crystal	space group	case	method	result	measured
CuLa₂Ni₄Si₃	#115	-	optB88-vdW	density of states within about 0.2 eV of the Fermi energy 0.703 states/eV per atom	-
PtSn4	P4/nbm	-	PBEsol	cell volume per atom 23 Å3/atom	PtSn4 (Ccce): volume = 23.39 Å³/atom (diffraction)
IrPSr₂	#11	-	r2SCAN+rVV10	ΔH_f -0.8 eV/atom	-
Cs₃O₆PuSr₂	#12	-	r2SCAN+U	μ_0M 0.14 T	-
γ-H₂Mg	#60	-	r2SCAN	vibrational frequency with the highest IR intensity 603 cm⁻¹; infrared intensity I_IR of the strongest IR-active phonon 1054 km/mol; infrared intensity sum 5779 km/mol; wavenumber of the highest-lying longitudinal polar phonon 1413 cm⁻¹	-
Ag₃F₈Pu	#12	-	r2SCAN	magnetic moment 0.0 μ_B/atom	-
P₄RuSi₄	#1	-	r2SCAN	density of states effective mass for electrons 0.96 m₀; conduction-band effective DOS at room temperature 2.4e+19 per cm³; ΔE to next CB 0.16 eV; effective hole mass 1.2 m₀; hole DOS effective mass 1.4 m₀; effective valence band density of states (300 K) 4.2e+19 per cm³	-
AuGeSb	#216	+3% [110] uniaxial strain	LDA	calculated E_gap 0.0 eV	-
As₂Fe₃Ti₂	#160	-	r2SCAN	elastic stiffness constant C11 368 GPa; elastic stiffness constant C12 129 GPa; elastic stiffness constant C13 129 GPa; elastic stiffness constant C33 347 GPa; elastic stiffness constant C44 110 GPa; elastic stiffness constant C14 6.0 GPa	-
PdRuTi₄	#123	(001) plane strained biaxially by -1%	PET-MAD-S 1.6 (machine-learned potential)	min. optical phonon freq. at Γ (imag. as negative) 99.37 cm⁻¹	-
Co₂InY₆	#71	-	r2SCAN	cell volume per atom 26 Å3/atom	-
Dy2Ga2Al	Immm	-	r2SCAN	bulk modulus B 80 GPa	-